Simulation summary

Ga1 In1 Li2 Te4 (space group I-4), neutral Ga(Li) center (site 2 of 2), 40-atom cell by DSH (remark: doubtful) → calculated widest gap in the density of states around E_F 1.571 eV
Pm2O3 (space group P-3m1) by DFT (r2SCAN) → incompressibility 140 GPa
Cd1 Fr2 H4 (space group I4/mmm) by hybrid DFT (HSE06) → calculated E_g (direct) 2.584 eV
S5 Te1 Zr3, Sb(S) center (site 1 of 2) in a sheet, 1 in 20 by r2SCAN+D3(BJ) → calculated widest gap in the density of states around E_F 0.614 eV, calculated electronic gap between occupied and empty levels 0.000 eV
Br6 Co1 K2 (space group R-3m) by r2SCAN+U+rVV10 → interband part of Im ε(ω) at a photon energy of 3 eV 4.2, interband part of Im ε(ω) at a photon energy of 5 eV 1.4
La2 Pd3 Zn2 (space group C2/m) by DFT (r2SCAN) → PDOS(E_F) of lanthanum 5d orbitals per eV per atom of La 1.04, PDOS(E_F) of lanthanum 4f orbitals per eV per atom of La 0.097, PDOS(E_F) of palladium 4d orbitals per eV per atom of Pd 0.18, PDOS(E_F) of zinc 3d orbitals per eV per atom of Zn 0.010
AgZnIn2 (space group R-3m) by DFT (r2SCAN) → C11 61.9 GPa, C12 56.4 GPa, C13 50.1 GPa, C33 130 GPa, C44 31.1 GPa, C14 -3.0 GPa
Heusler InLaAg2 by hybrid DFT (HSE06) → heat of formation -0.4 eV atom⁻¹
Au1 Ca2 P3 Zn2 (space group P63/mmc) by DFT (r2SCAN) → Drude plasma frequency 0.98 eV, Fermi velocity v_F (rms) 3.32 ×10⁵ m/s, resistivity–mean free path product (ρλ) 200 ×10⁻¹⁶ Ω m², smallest principal plasma frequency 0.16 eV, largest principal plasma frequency 1.19 eV, ρ × λ (best axis) 136 ×10⁻¹⁶ Ω m²
Hf1 La1 Rh2 (space group Cmcm) by DFT (r2SCAN) → Bader volume averaged over La sites 22.4 Å³, Bader volume averaged over Hf sites 13.3 Å³, Bader volume averaged over Rh sites 23.3 Å³
Cr1 N1 Y2 (space group R-3m), +3% biaxial strain in the (0001) plane by SevenNet-l3i5 (machine-learned potential) → average volume per atom 21 Å3/atom
L12 Ni3Fe (space group Pm-3m) by WC → total magnetic moment per atom 1.2 μB/atom; vs experimental value: saturation moment per atom 1.2 μB (Cu3Au type, ordered, approximate)
SrZnOS (space group Cmc21), at 300 K by DFT (r2SCAN) → 100 × F_cubic/F_harmonic at classical thermal displacements 21, four-phonon share of heat-carrying phonon scattering in per cent 7, coherences' conductivity κ_C as a percentage of total lattice thermal conductivity 2
Au1 Ga1 Mg6, (100) thin film, about 7 Å thick ({110} on the underlying tetragonal axes), with Li for the outermost Mg by hybrid DFT (HSE06) → calculated bandgap 0.0 eV
Ni1 Si1 (space group Pmmn), 2p core orbital of silicon, reference: silicon, in space group 227 by DFT (r2SCAN) → XPS binding energy referenced to E_F 99.72 eV, core-level binding energy shift 0.93 eV, initial-state shift 1.28 eV, final-state relaxation component of ΔBE -0.35 eV
Cmcm HfSi2(010)/R-3c Ga2O3(01-12) stack by r2SCAN+rVV10 → minimum atom–atom distance between film and substrate 2.07 Å, interface dipole 0.0447 eV
Ag1 Ba1 Sc1 Se3 (space group Cmcm) by r2SCAN+rVV10 → averaged Ag self-IFC 81 N/m, averaged Ba self-IFC 62 N/m, averaged Sc self-IFC 75 N/m, averaged Se self-IFC 96 N/m
Eu1 F4 Fr2 (space group I4/mmm) by DFT (r2SCAN) → Bader volume averaged over Fr sites 42.2 Å³, Bader volume averaged over Eu sites 18.0 Å³, Bader volume averaged over F sites 17.8 Å³
Ag1 Ca1 O4 P1 (space group Cmcm) by DFT (r2SCAN) → average volume per atom 13 Å3/atom
Li1 Np2 Rb1 S4 (space group Cmcm) by DFT (r2SCAN) → total magnetic moment per atom 0.0 μB/atom
fluorite-type NiSi2, -0.75% biaxial strain in the (001) plane by DFT (PBEsol) → average volume per atom 13 Å3/atom; vs experimental value: unstrained NiSi2 (Fm-3m): volume 13.17 Å³/atom (diffraction)
Ca1 F2 (space group P42/mnm) by DFT (r2SCAN) → strongest IR peak position 354 cm⁻¹, highest infrared intensity among the vibrational modes 405 km/mol, total IR intensity 827 km/mol, ω_LO,max 504 cm⁻¹; vs experimental value: Ca1 F2 (fluorite, Fm-3m): zone-centre LO phonon 482 cm⁻¹ (F1u mode, infrared)
Ge4 Pt3 V1 Y2 (space group P-4m2) by DFT (r2SCAN) → average volume per atom 18 Å3/atom
Sr2Ge3O8 (space group C2/m), Ge vacancy, site 4h at 0 0.26 0.5, in the growth that favours it most by r2SCAN with HSE06 band edges → defect formation energy at the valence band maximum (q = +2) 3.60 eV, defect formation energy at the valence band maximum (q = +1) 4.19 eV, defect formation energy at the valence band maximum (q = 0) 5.47 eV, defect formation energy at the valence band maximum (q = -1) 7.29 eV, defect formation energy at the valence band maximum (q = -3) 11.82 eV, defect formation energy at the valence band maximum (q = -4) 15.00 eV